C6H4Cl2N2NiS (Pmma): calculated and measured properties

### Volume
| source | value | notes |
|---|---|---|
| r2SCAN+rVV10 | 12.1 Å³/atom | calculated |
| lab | 12.47 Å³/atom | 293 K, diffraction |